Crystal & Space group & Case & Theory & Remark & top zone-centre optical mode [cm^-1] & expt. \\
\hline
AlTaNbMo3 & Cmm2 & - & PET-OMat-S (machine-learned potential) & without LO-TO splitting & 338 & - \\
AgCu$_2$Ge & Fm$\bar{3}$m & - & PBEsol & without LO-TO splitting & 175 & - \\
zinc blende ZnSe & - & +0.8% biaxial strain in the (001) plane & PET-MAD-S 1.6 (machine-learned potential) & without LO-TO splitting & 206 & unstrained ZnSe (zinc blende, F-43m): highest zone-centre phonon = 205 cm⁻¹ (powder, 300 K, Raman scattering) \\
Ti$_2$InGe & P6$_3$/mmc & - & r²SCAN & without LO-TO splitting & 303 & - \\
ordered Mg$_{0.5}$Cd$_{0.5}$Se & R3m & - & PBEsol & without LO-TO splitting & 278 & - \\
L12 Pt$_3$Sn & - & - & PBEsol & without LO-TO splitting & 177 & - \\
Ga & Cmce & at 5 GPa & r²SCAN & without LO-TO splitting & 267 & Ga (Cmce) at ambient pressure: highest zone-centre phonon = 246 cm⁻¹ (Raman scattering) \\
AgNi$_2$Sn & Fm$\bar{3}$m & - & PBEsol & without LO-TO splitting & 210 & - \\
LuAuTe2 & P-421m & - & r2SCAN+rVV10 & without LO-TO splitting & 160 & - \\
hcp rhenium & - & +2.4% biaxial strain in the (0001) plane, other dimensions held & PET-MAD-S 1.6 (machine-learned potential) & without LO-TO splitting & 112 & - \\
Na3NbO4 & I-42m & - & r²SCAN & without LO-TO splitting & 816 & - \\
rock-salt SrO & Fm-3m & at 3 GPa & PET-OMAD-S (machine-learned potential) & without LO-TO splitting & 213 & SrO (Fm-3m) at ambient pressure: highest zone-centre phonon = 224.2 cm⁻¹ (TO mode) \\
L10 titanium aluminide & - & at 2 GPa & PBEsol & without LO-TO splitting & 319 & - \\
Cd$_2$PbS$_3$ & I$\bar{4}$m2 & - & PBEsol+D3 & without LO-TO splitting & 293 & - \\
ordered LiI$_{0.4}$Br$_{0.6}$ & I4/mmm & - & r2SCAN+D4 & without LO-TO splitting & 319 & - \\
TaGa$_2$ & P6/mmm & - & PBEsol & without LO-TO splitting & 212 & - \\
Sc3Ti4Ta3O20 & Cmmm & - & r²SCAN & without LO-TO splitting & 839 & - \\
RuCuAl2 & P4/mmm & - & PBEsol & without LO-TO splitting & 412 & - \\
NbVO$_5$ & Pmn2$_1$ & - & r2SCAN+D4 & without LO-TO splitting & 995 & - \\
BiHg$_2$BeF$_7$ & P1 & - & HSE06 & without LO-TO splitting & 826 & - \\
HfTi3N2 & Amm2 & - & PBEsol & without LO-TO splitting & 629 & - \\
Cd2SeTe & R3m & - & PBEsol & without LO-TO splitting & 176 & - \\
ordered Ge$_{0.25}$Si$_{0.75}$ & P3m1 & - & PBEsol & without LO-TO splitting & 490 & Ge0.25Si0.75 (diamond-type random alloy, Fd-3m): highest zone-centre phonon = 502 cm⁻¹ (film, 300 K, Raman scattering) \\
rock-salt SrS & Fm-3m & - & r²SCAN & without LO-TO splitting & 185 & zone-centre TO phonon = 185 cm⁻¹ \\
HfNbSi$_2$ & R$\bar{3}$m & - & r²SCAN & without LO-TO splitting & 377 & - \\
2H-tin disulfide & P$\bar{3}$m1 & at 1.5 GPa & PET-OMat-S+D3(BJ) (machine-learned potential) & without LO-TO splitting & 336 & SnS2 (P-3m1) at ambient pressure: highest zone-centre phonon = 339 cm⁻¹ (single crystal, room-temperature far-infrared reflectivity) \\
Zr$_2$Ag & I4/mmm & +1.5% biaxial strain in the (001) plane & r²SCAN & without LO-TO splitting & 205 & - \\
TiMoZrC & P63mc & - & PBEsol & without LO-TO splitting & 664 & - \\
potassium dichloroargentate & Pmn2$_1$ & - & r²SCAN & without LO-TO splitting & 193 & - \\
ordered Si$_{0.5}$Ge$_{0.5}$ & P$\bar{6}$m2 & - & PET-OMAD-S (machine-learned potential) & without LO-TO splitting & 447 & Si0.5Ge0.5 (diamond-type random alloy, Fd-3m): highest zone-centre phonon = 490 cm⁻¹ (film, 300 K, Raman scattering) \\
ordered Mg$_{0.5}$Zn$_{0.5}$O & P4/mmm & +2.4% biaxial strain in the (110) plane & PBEsol & without LO-TO splitting & 466 & - \\
cubic potassium tantalate & - & -1.2% biaxial strain in the (001) plane & PBEsol & without LO-TO splitting & 578 & unstrained KTaO3 (cubic perovskite, Pm-3m): highest zone-centre phonon = 838 cm⁻¹ (295 K, infrared reflectance) \\